{"compound": "thallium strontium molybdenum oxide Tl2SrMoO5", "space_group": "I4mm, #107", "method": "DFT (r2SCAN)", "density [g/cc]": 6.94, "energy relative to competing phases [meV atom⁻¹]": 120, "cohesive energy E_c [eV/atom]": 4.81}
{"compound": "lithium cobalt ruthenium phosphide LiCo2Ru2P12", "space_group": "C2/m, #12", "method": "DFT (r2SCAN)", "density [g/cc]": 4.73, "energy relative to competing phases [meV atom⁻¹]": 49, "cohesive energy E_c [eV/atom]": 4.31, "DOS at E_F [per eV per atom]": 0.23}
{"compound": "Ag6Al2Si2O9", "space_group": "P-1, #2", "method": "DFT (r2SCAN)", "density [g/cc]": 5.53, "cohesive energy E_c [eV/atom]": 4.96}
{"compound": "BaSn(BO3)2", "space_group": "R-3", "method": "DFT (r2SCAN)", "density [g/cc]": 4.80, "energy relative to competing phases [meV atom⁻¹]": -22, "cohesive energy E_c [eV/atom]": 6.08}
{"compound": "lithium gold phosphide Li2AuP", "space_group": "P63/mmc, #194", "method": "HSEsol", "density [g/cc]": 6.75}
{"compound": "K2BaI4", "space_group": "I-42d", "method": "DFT (r2SCAN)", "density [g/cc]": 4.03, "energy relative to competing phases [meV atom⁻¹]": 9, "cohesive energy E_c [eV/atom]": 3.12, "lab value": "K2BaI4 (I-43d): density 4.12 g/cm³ (Eu2+-doped)"}
{"compound": "calcium palladium hydride Ca2PdH4", "space_group": "Imm2, #44", "method": "DFT (r2SCAN)", "density [g/cc]": 3.34, "energy relative to competing phases [meV atom⁻¹]": 67, "cohesive energy E_c [eV/atom]": 3.09}
{"compound": "Cs-Au-Ga compound Cs3Au4Ga", "space_group": "Pmmn, #59", "method": "DFT (r2SCAN)", "density [g/cc]": 6.90, "energy relative to competing phases [meV atom⁻¹]": 112, "cohesive energy E_c [eV/atom]": 2.59, "DOS at E_F [per eV per atom]": 0.24}
{"compound": "lead actinium iodide PbAc2I2", "space_group": "P-3m1, #164", "method": "rev-vdW-DF2", "density [g/cc]": 6.90}
{"compound": "aluminum tungsten nitride Al2WN4", "space_group": "Fd-3m, #227", "method": "DFT (r2SCAN)", "density [g/cc]": 6.93, "energy relative to competing phases [meV atom⁻¹]": 111, "cohesive energy E_c [eV/atom]": 5.92}
{"compound": "beta-bismuth tetratitanate", "method": "DFT (r2SCAN)", "density [g/cc]": 6.29, "energy relative to competing phases [meV atom⁻¹]": -2, "cohesive energy E_c [eV/atom]": 5.96, "lab value": "Bi2Ti4O11 (C2/c): density 6.1 g/cm³ (single crystal, pycnometric)"}
{"compound": "niobium cobalt rhodium boride Nb2CoRhB2", "space_group": "Pmc21, #26", "method": "DFT (r2SCAN)", "density [g/cc]": 8.79, "cohesive energy E_c [eV/atom]": 6.45, "DOS at E_F [per eV per atom]": 0.64}
{"compound": "NaZnMnI5", "space_group": "R3", "method": "DFT (r2SCAN)", "density [g/cc]": 3.24, "energy relative to competing phases [meV atom⁻¹]": 116, "cohesive energy E_c [eV/atom]": 2.34}
{"compound": "CsGeTaS5", "space_group": "P-1, #2", "method": "r2SCAN+rVV10", "density [g/cc]": 4.38, "energy relative to competing phases [meV atom⁻¹]": -21, "cohesive energy E_c [eV/atom]": 4.60, "lab value": "density 4.363 g/cm³ (triclinic, calculated from X-ray cell)"}
{"compound": "Ca-Pd compound CaPd3", "space_group": "Pnma, #62", "system": "spin-restricted", "method": "DFT (r2SCAN)", "density [g/cc]": 8.23, "cohesive energy E_c [eV/atom]": 4.05, "DOS at E_F [per eV per atom]": 0.42}
{"compound": "KInSiS4", "space_group": "I-4, #82", "method": "DFT (r2SCAN)", "density [g/cc]": 2.54, "cohesive energy E_c [eV/atom]": 3.79}
{"compound": "scandium aluminum nitride Sc2AlN3", "space_group": "P-3m1, #164", "method": "DFT (PBEsol)", "density [g/cc]": 4.296, "avg. NN distance r_NN [angstrom]": 2.155, "cell parameter a [angstrom]": 3.078, "c [angstrom]": 7.485, "⟨d_NN⟩ (Al site, 6-fold coordination) [angstrom]": 2.103}
{"compound": "scandium palladium boride ScPdB", "space_group": "F-43m, #216", "method": "DFT (r2SCAN)", "density [g/cc]": 6.11, "energy relative to competing phases [meV atom⁻¹]": 618, "cohesive energy E_c [eV/atom]": 5.05, "DOS at E_F [per eV per atom]": 1.27}
{"compound": "ordered Mg0.5Cd0.5S", "space_group": "P21/c, #14", "method": "r2SCAN+rVV10", "density [g/cc]": 3.85, "cohesive energy E_c [eV/atom]": 3.44}
{"compound": "thorium aluminum carbide Th2Al2C3", "space_group": "Pnnm, #58", "method": "r2SCAN+rVV10", "density [g/cc]": 8.38, "energy relative to competing phases [meV atom⁻¹]": -45, "cohesive energy E_c [eV/atom]": 6.66, "DOS at E_F [per eV per atom]": 0.07}
{"compound": "LiFeSiO4", "space_group": "Pc, #7", "method": "r2SCAN+U", "density [g/cc]": 3.00, "energy relative to competing phases [meV atom⁻¹]": 48}
{"compound": "LiMoSiAs", "space_group": "P4/nmm, #129", "method": "DFT (r2SCAN)", "density [g/cc]": 5.89, "energy relative to competing phases [meV atom⁻¹]": 150, "cohesive energy E_c [eV/atom]": 4.08, "DOS at E_F [per eV per atom]": 0.25}
{"compound": "sodium manganese titanium chloride NaMnTiCl7", "space_group": "R3, #146", "method": "DFT (PBE)", "density [g/cc]": 1.68, "energy relative to competing phases [meV atom⁻¹]": 77, "cohesive energy E_c [eV/atom]": 3.49}
{"compound": "KAlSn5", "space_group": "Cmc21", "method": "DFT (PBE)", "density [g/cc]": 4.78, "energy relative to competing phases [meV atom⁻¹]": 8, "cohesive energy E_c [eV/atom]": 2.99, "DOS at E_F [per eV per atom]": 0.03}
{"compound": "scandium vanadium oxide ScV3O6", "space_group": "R3, #146", "method": "r2SCAN+rVV10", "density [g/cc]": 4.72, "energy relative to competing phases [meV atom⁻¹]": 34, "cohesive energy E_c [eV/atom]": 6.58}
{"compound": "K2NbOBr4", "space_group": "P4mm, #99", "method": "r2SCAN+rVV10", "density [g/cc]": 3.64, "energy relative to competing phases [meV atom⁻¹]": 9, "cohesive energy E_c [eV/atom]": 4.04}
{"compound": "Mg-Hg-Pb compound Mg4Hg3Pb", "space_group": "Im-3m, #229", "method": "DFT (r2SCAN)", "density [g/cc]": 8.60, "energy relative to competing phases [meV atom⁻¹]": 41, "cohesive energy E_c [eV/atom]": 1.54, "DOS at E_F [per eV per atom]": 0.37}
{"compound": "Y4ScNi2Bi", "space_group": "I4/mcm", "method": "DFT (PBE)", "density [g/cc]": 6.13, "energy relative to competing phases [meV atom⁻¹]": 16, "cohesive energy E_c [eV/atom]": 4.59, "DOS at E_F [per eV per atom]": 1.28}
{"compound": "PbPoO3", "space_group": "P41", "method": "DFT (r2SCAN)", "density [g/cc]": 8.94, "energy relative to competing phases [meV atom⁻¹]": 47, "cohesive energy E_c [eV/atom]": 3.81}
{"compound": "Mg2AlB6", "space_group": "P6/mmm", "method": "DFT (r2SCAN)", "density [g/cc]": 2.86, "energy relative to competing phases [meV atom⁻¹]": 12, "cohesive energy E_c [eV/atom]": 5.08, "DOS at E_F [per eV per atom]": 0.16}
{"compound": "KYGeS4", "space_group": "P21, #4", "method": "r2SCAN+rVV10", "density [g/cc]": 3.14, "energy relative to competing phases [meV atom⁻¹]": -22, "cohesive energy E_c [eV/atom]": 4.56}
{"compound": "Ca-Sn compound CaSn", "space_group": "Cmcm, #63", "method": "DFT (PBEsol)", "density [g/cc]": 4.493, "avg. NN distance r_NN [angstrom]": 3.062, "cell parameter a [angstrom]": 4.738, "unit cell dimension b [angstrom]": 11.45, "c [angstrom]": 4.327, "⟨d_NN⟩ (Sn site, 2-fold coordination) [angstrom]": 2.912, "lab value": "a = 4.81, b = 11.54, c = 4.35 Å (base-centered orthorhombic Cmcm, single crystal, single-crystal X-ray diffraction, on the paper's own axes)"}